Q: What does hybrid DFT (HSE06) give for C8H14Cl4CuN4S2 in P-1, triclinic?
A: The calculated band-gap energy is 1.9 eV.

Q: What does r2SCAN+U give for Mg30AlVO32 in P4/mmm, tetragonal?
A: The nearest-neighbour Al–O distance is 1.98 Å, the nearest-neighbour Mg–O distance is 2.06 Å and the nearest-neighbour V–O distance is 2.15 Å.

Task: estimate the DFT (r2SCAN) result for CsMn2P2 in I4/mmm, tetragonal.
Answer: magnetization M 0.0 Bohr magnetons per atom

Task: estimate the DFT (r2SCAN) result for BaSrZn in P4/mmm, tetragonal.
Answer: logarithmic volume derivative of the magnetic moment 1.50

Q: What does r2SCAN shifted to the HSE06 gap give for InRhTeO6 in P-31c, trigonal?
A: The refractive index in the long-wavelength limit is 2.19, the ε_inf is 4.79, the n(589 nm) is 2.27, the optical birefringence (λ → ∞) is 0.201, the birefringence value (Δn) at λ = 589 nm is 0.238 and the direct-transition absorption onset at α = 1 × 10⁴ cm⁻¹ is 3.12 eV.

Q: What does hybrid DFT (HSE06) give for interstitial Si (Si_i) in 6H-carborundum in P6_3mc, hexagonal (remark: further charges may be stable)?
A: The trap level Et − Ev (4+/2+) is 1.23 eV and the trap depth Ec − Et (4+/2+) is 1.69 eV.

Q: What does r2SCAN shifted to the HSE06 gap+SOC give for NaTl(BH4)2 in R-3m, rhombohedral?
A: The refractive index in the long-wavelength limit is 1.78, the ε_inf is 3.17, the n(589 nm) is 1.82, the optical birefringence (λ → ∞) is 0.009, the birefringence value (Δn) at λ = 589 nm is 0.012 and the constringence is 28.

Q: What does DFT (r2SCAN) give for Li3Pt4Al in Im-3m?
A: The calculated band-gap energy is 0.0 eV.

Task: estimate the r2SCAN+U result for WO2 in P42/mnm.
Answer: mean atomic volume 12 Å3/atom
Experimentally, WO2 (P21/c) has a volume of 11.09 Å³/atom (diffraction).

Task: estimate the r2SCAN+D3 result for TiS3 in P21/m.
Answer: shear modulus G 28 GPa and E-modulus 70 GPa

Task: estimate the DFT (r2SCAN) result for RhAl3 in Cmcm, orthorhombic.
Answer: ΔHf -0.7 eV per atom

Q: What does r2SCAN-L give for ZnInAsSe in R3m, rhombohedral?
A: The mean atomic volume is 26 Å3/atom.

Task: estimate the hybrid DFT (HSE06) result for InAl5As3P3 in P3m1, trigonal.
Answer: lowest ω_opt(Γ) (< 0 if imaginary) 41.18 cm^-1

Task: estimate the BEEF-vdW result for 1T-SiTe2 in P-3m1 (+2% uniaxial strain along [11-20]).
Answer: lowest ω_opt(Γ) (< 0 if imaginary) 74.80 cm^-1

Q: What does DFT (PBEsol) give for W5Ta in P4/mmm, tetragonal?
A: The ΔHf is -0.1 eV per atom.

Task: estimate the r2SCAN+rVV10 result for Sr4Ni in Cmce.
Answer: exfoliation energy per unit area 49.3 meV/Å^2 and exfoliation energy excluding the vdW contribution 42.28 meV/Å^2

Task: estimate the DFT (r2SCAN) result for Pd2CuSn in Pmma, orthorhombic.
Answer: L* (CIELAB colour) 83, CIELAB a* 0.00, CIE 1976 b* coordinate 7 and CIELAB chroma 7

Task: estimate the DFT (r2SCAN) result for Li3Al2 in R-3m.
Answer: resistivity–mean free path product along the worst axis 18.9 ×10⁻¹⁶ Ω m²

Task: estimate the DFT (r2SCAN) result for ordered In0.25Ga0.75P0.25As0.75 in R3m, rhombohedral (+2% axial strain in the [1-100] direction).
Answer: lowest ω_opt(Γ) (< 0 if imaginary) 43.79 cm^-1

Q: What does EAM (force field) give for TiPd5 in Cmmm, orthorhombic?
A: The lowest ω_opt(Γ) (< 0 if imaginary) is 108.2 cm^-1.

Q: What does r2SCAN+rVV10 give for P21/m MoTe2(001) on F-43m AlP(110) (remark: this method failed a lab check: work of separation)?
A: The interface separation energy is 0.25 J m-2.

Q: What does DFT (r2SCAN) give for TbCuB5O10 in Ibam, orthorhombic (remark: 4f levels left out)?
A: The hull distance is 29 meV per atom, the theoretical density is 4.30 g/cm3 and the net moment of the non-4f electrons is 1 μB per formula unit.

Task: estimate the DFT (r2SCAN) result for Ca3Pd6In2 in Im-3m, cubic.
Answer: N(EF) 0.35 per eV per atom

Task: estimate the r2SCAN+rVV10 shifted to the HSE06 gap result for MgAl2Se2S2 in R-3m, rhombohedral.
Answer: direct-transition absorption onset at α = 1 × 10⁴ cm⁻¹ 3.77 eV, calculated E_onset − Eg 0.48 eV, direct-transition absorption onset at α = 10 × 10⁴ cm⁻¹ 4.70 eV, direct optical absorption coefficient α at λ = 589 nm 0.00 per μm and photovoltaic efficiency limit of a 0.5 μm film from direct optical transitions 0.9 %

Q: What does DFT (r2SCAN) give for ZrNiP2 in P4/nmm, tetragonal?
A: The reflectance (λ = 450 nm) is 52 %, the reflectance (λ = 550 nm) is 54 %, the reflectance (λ = 633 nm) is 56 % and the reflectance (λ = 650 nm) is 57 %.

Q: What does the learned potential PET-MAD, at its own relaxed structure and not DFT's give for CuP3 in P-4m2, tetragonal?
A: The equilibrium volume predicted by a machine-learned interatomic potential is 16.99 Å3/atom, the MLFF-predicted E_form after MLFF relaxation is -0.073 eV per atom and the energy relative to competing phases from a machine-learning potential at its own optimized geometries is 77 meV per atom.

Q: What does r2SCAN+rVV10 give for Ba6RhSe2Br3 in C2/m, monoclinic?
A: The mean atomic volume is 36 Å3/atom.

Task: estimate the DFT (r2SCAN) result for TiV2W in Fm-3m, cubic.
Answer: magnetic Curie temperature 314 K, T_MFA 356 K, Curie–Weiss temperature 356 K and total magnon bandwidth W_mag 282 meV

Task: estimate the DFT (r2SCAN) result for Rb3AmO4 in P2/c.
Answer: electron effective mass mn* (density of states) 4.2 mₑ, conduction-band effective DOS at 300 K 2.2e+20 cm^-3, energy separation to the next conduction band of the same spin 0.54 eV, energy distance to the bottom of the conduction band of opposite spin 2.24 eV, effective mass of holes 6.1 mₑ and effective hole mass for density of states calculations 5.3 mₑ

Task: estimate the hybrid DFT (HSE06) result for LiLa4MoTc2O12 in P-1, triclinic.
Answer: calculated band-gap energy 1.9 eV

Task: estimate the r2SCAN with HSE06 band edges result for N on O's site in Y4Ti3GeO14 in R-3m (site 18h at 0.14 0.86 0.69).
Answer: number of unpaired electrons (q = +3) 0.00, number of unpaired electrons (q = +2) 1, number of unpaired electrons (q = +1) 0.00 and number of unpaired electrons (q = -1) 0.00

Q: What does DFT (r2SCAN) give for ordered AgAlTe0.5S1.5 in C2, monoclinic?
A: The total (electronic + ionic) dielectric constant is 8.